Crystal, Space group, System, experimental value, Functional, Remark, Result
SrPtTeO6, #149, -, -, r²SCAN shifted to the HSE06 gap, -, ordinary refractive index at 589 nm 2.11; refractive index for 589 nm light polarised parallel to the c-axis 1.93
Fe3Ir4Ga, #123, -, -, optB88-vdW, doubtful: it includes the strain energy of another functional's geometry, ΔHf -0.1 eV atom⁻¹
Ir2TeSeF2, #156, "P3m1-type order, 25% pairs of dissimilar atoms", -, vdW-DF3-opt2, -, computed energy gap 0.0 eV
KSmTe2, #166, -, -, HSE06, -, "intrinsic a-axis thermopower at 900 K -37 μV/K; Sc (undoped, 900 K) -776 μV/K"
film of cubic NiAl(111) on γ-Sr2GeSe4(100), -, -, -, r²SCAN+rVV10 with HSE06 band edges, this method failed a lab check: a barrier's change between two metals on one substrate, electron Schottky barrier 0.343 eV; hole Schottky barrier 2.29 eV
C7H6CuMo2N4O7, P-1, "(102) surface, ending in O over O and OH", -, r²SCAN+rVV10, -, filled surface-state position with respect to the VB maximum 0.15 eV; isotropic part of the surface stress tensor (positive for tension) -0.2 N/m
K2AcNpO6, #14, -, -, r2SCAN, -, average Bader charge of K 0.86 e; average Bader charge of Ac 2.31 e; average Bader charge of Np 2.93 e; average Bader charge of O -1.16 e
LiNbO3-type ZnTiO3, -, Zn_i, -, HSE06, further charges may be stable, (+2/+1) defect level above the top of the valence band 3.60 eV; (+2/+1) defect level below the bottom of the conduction band 0.97 eV
KSbSeS, #2, calculated at 300 K, -, r²SCAN+rVV10, -, median mean free path of heat-carrying phonons 13 nm; median group speed of heat-conducting phonon modes 1.7 km s⁻¹; κ-weighted median phonon relaxation time 8.2 ps
polar orthorhombic HfO2, #29, nearest-neighbor V_Hf–Ti_Hf pair, -, HSE06, the host may rearrange around Ti_Hf–v_Hf(0); Ti_Hf–v_Hf can rearrange into a lower defect, metastable (+1/0) defect level above the top of the valence band 0.26 eV; metastable (+1/0) defect level below the bottom of the conduction band 5.82 eV
LiSb3O4Cl2(113) slab, #38, -, -, r2SCAN, -, surface energy σ 0.4 J/m2
Fe(AsF3)2(AsF6)2, #14, -, -, r²SCAN+U+rVV10, -, valence band effective density of states Nv at 300 K 2.7e+21 per cm³; energy separation to the next valence band of the same spin 0.00 eV; ΔE to VB top of opposite spin 1.85 eV
SiP, #8, -, "SiP (Cmc21): volume = 20.64 Å³/atom (293 K, diffraction)", r²SCAN+rVV10, -, atomic volume 21 Å3/atom
NdOs4B4, #86, -, -, r2SCAN, -, bulk modulus K 272 GPa
Ti3Pt2Ga4, C2/m, -, -, r2SCAN, -, titanium 3d density of states at the Fermi energy per eV per titanium atom 0.73; platinum 5d density of states at the Fermi energy per eV per platinum atom 0.17; gallium 4s density of states at the Fermi energy per eV per gallium atom 0.013; gallium 4p density of states at the Fermi energy per eV per gallium atom 0.094
ZrCoAl, #62, -, -, r2SCAN, -, bulk modulus K 148 GPa
Mg2LaNbO6, #87, -, -, r²SCAN+rVV10, -, ΔHf -2.6 eV atom⁻¹
Rb2NaNbSe4, I-42m, -, -, SevenNet-0 (machine-learned potential), -, bulk modulus K 14 GPa
B2 ZrRu, #221, "ruthenium vacancy migration, path: the easiest", -, r²SCAN on a learned potential's paths, -, activation energy for migration 4.35 eV
MgTi3Ir4, #166, -, -, r2SCAN, -, D(EF) with spin-orbit interaction 0.79 per eV per atom; cohesion energy calculated with SO coupling 5.99 eV atom⁻¹
CoIn2O4, Fd-3m, -, -, r²SCAN+U, -, atomic volume 13 Å3/atom
hexagonal La2O2S, -, -, -, r²SCAN+SOC, -, valence-band spin-splitting energy 0.00 meV; k-linear spin-splitting coefficient of the valence band 0.00 eV Å; conduction-band spin splitting 0.00 meV; conduction-band spin-splitting constant α 0.00 eV Å
SrBiMn2O6, Cm, -, -, r²SCAN+U, -, electric field gradient Vzz at Sr -2.13 ×10²¹ V/m²; Sr quadrupolar asymmetry parameter ηQ 0.08; magnitude of the Sr quadrupole coupling constant 15.7 MHz; highest NQR transition frequency for Sr 2.62 MHz; electric field gradient Vzz at Bi -22.3 ×10²¹ V/m²; Bi quadrupolar asymmetry parameter ηQ 0.32
Mg2Al2S2Se3, #164, "two-dimensional crystal, 1L", -, r²SCAN+rVV10, -, computed energy gap 2.1 eV
CeS2, Pnma, -, CeS2 (phase not stated): formation enthalpy = -153.9 kcal/mol (298 K), r2SCAN, -, ΔHf -2.1 eV atom⁻¹
BaBi2SnS6, #146, -, -, r²SCAN+rVV10 shifted to the HSE06 gap, -, zero-frequency electronic refractive index 3.01; ion-clamped dielectric constant 9.05; real part of the complex refractive index at 589 nm 3.85; long-wavelength Δn 0.023; birefringence value (Δn) at λ = 589 nm 0.184; optical absorption edge at 1 μm⁻¹ (direct transitions only) 1.95 eV
Fe2Ir, #63, -, -, r2SCAN, -, magnetic moment per atom 2.3 μB/atom
Sc2H2FBr3, #156, strained +2.25% in shear between [11-20] and [0001], -, evGW@r²SCAN, -, computed energy gap 5.8 eV
CdMnInBr5, #15, -, -, r²SCAN+U+rVV10, -, shortest Mn–Br distance 2.50 Å; shortest Cd–Br distance 2.67 Å; shortest In–Br distance 3.20 Å
half-Heusler VCoSn, F-43m, -, -, PBEsol, -, ΔHf -0.2 eV atom⁻¹
HgGeSe(100) slab, #11, 11.8 Å thick film, -, r2SCAN, doubtful: this method may have relaxed the cell to another structure than the given one, surface ionization energy 4.5 eV
LaYCuZn, F-43m, -, -, SOGGA, -, lowest zone-center optical phonon frequency (negative if imaginary) 74.11 cm⁻¹